| Formula | Symmetry | System | Method | Remark | Result | expt. |
|---|---|---|---|---|---|---|
| triclinic Sr2Sc2(B2O5)(BO3)2 | P-1, triclinic | N atom occupying an O lattice site (NO), site 1a at 0 0 0 | r2SCAN with HSE06 band edges | further charges may be stable | ZPL energy for electron capture by the 0 charge state 3.85 eV; E_rel (e⁻ capture at q = 0) 1.21 eV; mean phonon energy ħω for electron capture at q = 0 107 meV; lower limit of the Huang-Rhys parameter for electron capture at q = 0 11.4; classical barrier for nonradiative electron capture in the 0 charge state 1.43 eV; vertical emission energy for radiative electron capture by the 0 state 2.64 eV | - |
| monoclinic C8H20Cl4Se2Sn | P21/c, monoclinic | - | r2SCAN+D3(BJ) | - | CBM effective mass 1.74 m0 | - |
| monoclinic C8H24N7Ta | C2/m, monoclinic | - | r2SCAN+rVV10 shifted to the HSE06 gap | - | refractive index in the long-wavelength limit 1.79; electronic dielectric constant 3.22; index of refraction at 589 nm 1.86; Δn(λ → ∞) 0.179; double refraction for 589 nm light 0.200; reciprocal dispersive power 15 | - |
| rhombohedral InSiTe | R-3m, rhombohedral | Br atom occupying a Te lattice site (BrTe), in the growth that favours it most | r2SCAN+rVV10 with HSE06 band edges | further charges may be stable | defect formation energy at mid-gap 0.47 eV | - |
| monoclinic C14H16BrNO4 | P21, monoclinic | - | r2SCAN+rVV10 | - | zz component of the N electric-field-gradient tensor in its principal axis system -4.80 ×10²¹ V/m²; electric field gradient asymmetry η at the nitrogen nucleus 0.80; N quadrupolar coupling constant CQ (absolute value) 2.37 MHz; N NQR frequency ν_NQR (highest line) 2.26 MHz; zz component of the Br electric-field-gradient tensor in its principal axis system 73.3 ×10²¹ V/m²; electric field gradient asymmetry η at the bromine nucleus 0.06 | - |
| amorphous Ge33Te61Se6 | - | - | r2SCAN+rVV10 | a learned potential made the glass | mass density 5.30 g/cm^3 | - |
| monoclinic TlSr2YCl8 | P2/m, monoclinic | - | r2SCAN+rVV10 shifted to the HSE06 gap | - | direct absorption edge (α = 1 μm⁻¹) 5.18 eV; theoretical onset–gap separation (E_onset − E_gap) 0.09 eV; direct absorption edge (α = 10 μm⁻¹) 6.02 eV; direct optical absorption coefficient α at λ = 589 nm 0.00 per μm; ideal solar cell efficiency for a 0.5 μm thick absorber with direct absorption only 0.0 % | - |
| rhombohedral K3(B12H12)Br | R-3m, rhombohedral | - | r2SCAN | - | first-neighbor distance r(B–H) 1.19 Å; first-neighbor distance r(K–H) 2.88 Å; first-neighbor distance r(H–Br) 3.20 Å | - |
| rhombohedral Ca3Rh2 | R-3, rhombohedral | - | r2SCAN | - | reflectivity for light of wavelength 450 nm 45 %; reflectivity for light of wavelength 550 nm 47 %; reflectivity for light of wavelength 633 nm 49 %; reflectivity for light of wavelength 650 nm 50 % | - |
| CrSeI | I41md | - | r2SCAN+rVV10 | - | magnetic moment per atom 1.00 μB per atom | - |
| Mg5SiSb2 | I-4m2 | - | r2SCAN | - | magnetic moment per atom 0.00 μB per atom | - |
| orthorhombic NpSiH | Cmcm, orthorhombic | - | r2SCAN | - | magnetic moment per atom 1.32 μB per atom | - |
| ThGeO4 | I41/amd | holes | r2SCAN + spin-orbit coupling | - | thermoelectric power (TEP) at 900 K with doping of 1e+18 per cubic centimetre 821 uV/K; thermoelectric power (TEP) at 900 K with doping of 1e+19 per cubic centimetre 623 uV/K; thermoelectric power (TEP) at 900 K with doping of 1e+20 per cubic centimetre 424 uV/K; thermoelectric power (TEP) at 900 K with doping of 1e+21 per cubic centimetre 224 uV/K | - |
| tetragonal Li2CaCeF8 | I-4, tetragonal | - | HSE06 | - | theoretical VBM–CBM gap 4.81 eV | - |
| monoclinic SrFeCmRuO6 | Pc, monoclinic | - | r2SCAN+U | - | volume 12.0 A^3/atom | - |
| tetragonal Zr5Co2Au | I4/mcm, tetragonal | - | r2SCAN | - | zz component of the Co electric-field-gradient tensor in its principal axis system 2.74 ×10²¹ V/m²; electric field gradient asymmetry η at the cobalt nucleus 0.92; Co quadrupolar coupling constant CQ (absolute value) 27.8 MHz; Co NQR frequency ν_NQR (highest line) 5.43 MHz | - |
| tetragonal ZnGa2TiN4 | I-42m, tetragonal | - | HSE06 | - | enthalpy of formation -0.72 eV per atom | - |
| monoclinic TaNi2Pt8 | C2/m, monoclinic | - | r2SCAN | - | average Bader volume per Ta atom 11.3 Å^3; average Bader volume per Ni atom 10.4 Å^3; average Bader volume per Pt atom 16.3 Å^3 | - |
| Nb3B4 | Immm | - | PBEsol | - | volume 10.3 A^3/atom | volume = 10.97 Å³/atom (diffraction) |
| trigonal BiCoTeO6 | P-31c, trigonal | - | r2SCAN+U | - | avg. on-site spring constant k of Bi 137 N/m; avg. on-site spring constant k of Co 493 N/m; avg. on-site spring constant k of Te 706 N/m; avg. on-site spring constant k of O 232 N/m | - |
| tetragonal BaSr4Ca | P4/mmm, tetragonal | (101) slab, 13.3 Å film | PBEsol | - | N(E) within ~0.2 eV of EF 1.385 states/eV per atom | - |
| triclinic Sr2Ru3O10 | P-1, triclinic | - | r2SCAN | - | maximum spin moment within an atomic sphere 1.17 μB | - |
| Ba2MnGe2O7 | P-421m | - | r2SCAN+U | - | u_rms,∥c(O, 298 K) 0.098 Å; O RMS displacement ⊥ c at 298 K 0.115 Å | - |
| monoclinic Rb3MnO4 | C2, monoclinic | - | r2SCAN+U shifted to the HSE06 gap | - | direct absorption edge (α = 1 μm⁻¹) 3.81 eV; theoretical onset–gap separation (E_onset − E_gap) 0.05 eV; direct absorption edge (α = 10 μm⁻¹) 3.92 eV; direct optical absorption coefficient α at λ = 589 nm 0.00 per μm; ideal solar cell efficiency for a 0.5 μm thick absorber with direct absorption only 0.2 % | - |